Simulation summary

AgSnCl7 (C2/m) / r2SCAN+rVV10 / calculated minimum direct energy gap 0.52 eV
Cs2InBi (R3) / DFT-HSE06 / calculated minimum direct energy gap 0.44 eV / calculated SOC-corrected band gap 0.00 eV
HgIBr (Cmc21) / HSE06+D3 / calculated minimum direct energy gap 2.94 eV / theoretical density 6.53 g cm⁻³ / energy above the convex hull of competing phases 12 meV atom⁻¹ [experimental value: HgIBr (alloy, Cmc21): band gap 2.7 eV (approximate absorption edge from UV-vis diffuse reflectance)]
CsLi2Bi (R-3m) / DFT-HSE06 / calculated minimum direct energy gap 0.74 eV
Zn2P2O7 (C2/c) / DFT-HSE06 / calculated minimum direct energy gap 6.01 eV
antiperovskite Mg3SbN / DFT-HSE06 / calculated minimum direct energy gap 1.56 eV / calculated SOC-corrected band gap 1.25 eV [experimental value: Mg3SbN (Pm-3m): smallest direct gap 1.3 eV (film, 295 K, optical absorption onset)]
LiAlGeSe4 (I-4) / HSEsol / calculated minimum direct energy gap 3.27 eV / theoretical density 4.17 g cm⁻³ / energy above the convex hull of competing phases 11 meV atom⁻¹
Cs4CuHgO4 (C2/c) / r2SCAN+rVV10 / calculated minimum direct energy gap 0.85 eV